First-principles data

compound & space group & case & experiment & theory & remark & result \\
\hline
Cs2CaH4 & I4/mmm & - & - & hybrid DFT (HSE06) & - & theoretical least direct gap 4.10 eV; density 3.12 g/cm³; energy above competing phases -5 meV/atom \\
YVO$_{2}$(SeO$_{3}$)$_{2}$ & Aem2 & - & - & DFT (r2SCAN) & - & electron mass (along b) 0.96 m_e \\
CsAlBr$_{4}$ & Pnma & electron transport & - & HSE06 with spin–orbit coupling & - & Seebeck coefficient at 900 K (doping 1e+18 per cm³) -513 μV/K; Seebeck coefficient at 900 K (doping 1e+19 per cm³) -317 μV/K; Seebeck coefficient at 900 K (doping 1e+20 per cm³) -142 μV/K \\
Nd1 Ni4 Si1 & No. 65 & - & - & DFT (r2SCAN) & - & mean Bader basin volume (Nd) 17.4 Å³; mean Bader basin volume (Ni) 13.0 Å³; mean Bader basin volume (Si) 13.6 Å³ \\
CaHg$_{2}$Se$_{2}$S & Cmc2$_{1}$ & - & - & ensemble Monte Carlo (on r2SCAN's valleys corrected by HSE06) & - & mean velocity of electrons over their first 50 nm at 100 kV/cm 1.82 10⁷ cm/s; drift velocity of electrons at 100 kV/cm 0.79 10⁷ cm/s \\
stannite Cu₂CoSiS₄ & - & - & - & DFT (LDA) & not the ground state; doubtful: it includes the strain energy of another functional's geometry & energy of formation -0.5 eV per atom \\
ZnGaNO & Pca21 & -1.5% uniaxial strain along [100] & - & DFT (r2SCAN) & - & lattice constant a 5.490 Å; lattice constant b 6.465 Å; lattice constant c 5.230 Å; density 5.908 g/cm³; mean distance to the nearest neighbour 1.932 Å; shortest distance from Ga to its first shell of neighbours 1.914 Å \\
orthorhombic MgGeN2 & Pna21 & N vacancy, site 4a at 0.1 0.14 0.41 & - & r2SCAN with HSE06 band edges & - & emission width at 300 K (hole capture at charge 0) 0.51 eV \\
Ta$_{2}$VC$_{2}$Si & I4mm & - & - & DFT (r2SCAN) & - & lowest optical phonon at the zone centre (negative if imaginary) 85.29 cm⁻¹ \\
Na$_{2}$Be$_{4}$(B$_{2}$O$_{5}$)(BO$_{3}$)$_{2}$ & P1 & - & - & hybrid DFT (HSE06) & - & theoretical band gap 6.8 eV \\
C14H13N3 & P-1 & - & - & r2SCAN+rVV10 & - & electron mass (at 25° from b) 3.8 m_e; electron mass (at 16° from [01−1]) 11 m_e; electron mass (at 6° from the normal to the bc plane) 13 m_e \\
ZnSn$_{2}$O$_{5}$ & Cmcm & - & - & hybrid DFT (HSE06) & - & theoretical least direct gap 2.97 eV; theoretical band gap with spin-orbit coupling 2.75 eV; theoretical least direct gap with spin-orbit coupling 2.98 eV \\
Ru6IrAg & P4/mmm & neutral Ir-on-Ag antisite, 32-atom cell & - & DFT (r2SCAN) & - & mean outward shift of the defect site's first shell of neighbours -0.044 Å; largest shift of a host atom 0.049 Å \\
MnPt$_{2}$O$_{6}$ & P$\bar{3}$1m & - & - & r2SCAN shifted to the HSE06 gap & - & refractive index at 589 nm (across c) 3.71; refractive index at 589 nm (along c) 3.17 \\
Ba2Ca2Sb2Se & I4/mmm & - & - & DFT (LDA) & doubtful: it includes the strain energy of another functional's geometry & energy of formation -1.3 eV per atom \\
Pbca PdSe2(001) on P-3m1 CaMg2Bi2(0001) & - & - & - & r2SCAN+rVV10 & - & work of separation 0.591 J/m²; shortest distance across 2.66 Å; interface dipole 0.584 eV \\
Pd$_{2}$Si & I4/mmm & - & - & DFT (r2SCAN) & - & density of states within about 0.4 eV of the Fermi level 0.442 states/eV per atom; highest zone-centre vibration of the computed cell 352.0 cm⁻¹ \\
BaMnRuAs$_{2}$ & I$\bar{4}$m2 & - & - & DFT (r2SCAN) & - & log moment slope with log volume 1.15; hydrostatic bulk modulus 71.2 GPa \\
NaCaP & F$\bar{4}$3m & (110)-oriented surface, d$_{slab}$ = 9.5 Å & - & sX-LDA & - & theoretical smallest direct gap 1.662 eV \\
LiHTe & Pmc2$_{1}$ & ε$_{biax}$ = +1.5% in the (100) plane & - & LAK & doubtful & mean electron mass 0.48 electron masses \\
GaNbO$_{4}$ & Pnc2 & - & - & HSE06+BSE & - & binding energy of the lowest direct exciton 0.598 eV; energy of the lowest bright exciton 4.186 eV; refractive index at 589 nm with excitons 2.383 \\
ScTaN$_{2}$O & Ima2 & - & - & optB86b-vdW & - & theoretical band gap 1.0 eV \\
Fe$_{2}$Mo$_{3}$O$_{8}$ & Cmc2$_{1}$ & - & Fe2Mo3O8 (P63mc): bulk modulus 138.4 GPa (295 K, synchrotron powder XRD in a diamond anvil cell) & r2SCAN+U & In frozen waves, with the same functional and other k-points, the mode nearest to the one at 86 cm⁻¹ lies at 97, so that frequency is doubtful & highest mode slope 3.1 cm-1/GPa; highest mode Gruneisen parameter 0.67; least Gruneisen parameter of modes from 50 cm-1 -16.0; bulk modulus 178 GPa \\
Mo2Se3S & P-6m2 & - & - & r2SCAN+rVV10 & - & mean on site force constant (Mo) 364 N/m; mean on site force constant (Se) 195 N/m; mean on site force constant (S) 191 N/m \\
WNi4 on ZnO(000-1) & - & - & - & r2SCAN with HSE06 band edges & this method failed its lab check & electron barrier 0.49 eV; hole barrier 2.01 eV \\
LaNiPtSn2 & P21/m & - & - & DFT (r2SCAN) & - & reflectance (450 nm) 39 %; reflectance (550 nm) 48 %; reflectance (633 nm) 51 %; reflectance (650 nm) 51 % \\
Ca$_{2}$AlBiO$_{6}$ & I4/m & - & - & DFT (r2SCAN) & - & mean electron mass 0.41 electron masses \\
Ba2Ge2AsP3 & C2 & +0.8% uniaxial strain along [001] & - & DFT (PBEsol) & - & energy relative to the unstrained cell 0.384 meV/atom; uniaxial stress, positive in tension 0.578 GPa \\
SrCrF$_{4}$ & I4/mcm & at a temperature of 300 K & - & r2SCAN+U & - & lattice thermal conductivity 3.9 W/(m K); isotopically pure lattice thermal conductivity 3.9 W/(m K); lattice thermal conductivity in 100 nm grains 2.8 W/(m K); lattice thermal diffusivity 1.6 mm²/s; isochoric heat capacity 2.47 MJ/(m³ K); heat capacity weighted anharmonic linewidth percent of frequency 3.2 \\
AgAuSnO$_{2}$ & C2/c & - & - & SevenNet-l3i5 (machine-learned potential) & - & energy of formation -0.6 eV per atom \\
Al$_{4}$SnS$_{7}$ & Pmn2$_{1}$ & - & - & DFT (r2SCAN) & - & rms displacement along one axis at 0 K (Al) 0.053 Å; rms displacement along one axis at 0 K (Sn) 0.048 Å; rms displacement along one axis at 0 K (S) 0.056 Å \\
RhCoPt$_{2}$ & R$\bar{3}$m & (11$\bar{2}$0)-oriented surface, d$_{slab}$ = 9.4 Å & - & DFT (r2SCAN) & doubtful & work function 4.8 eV \\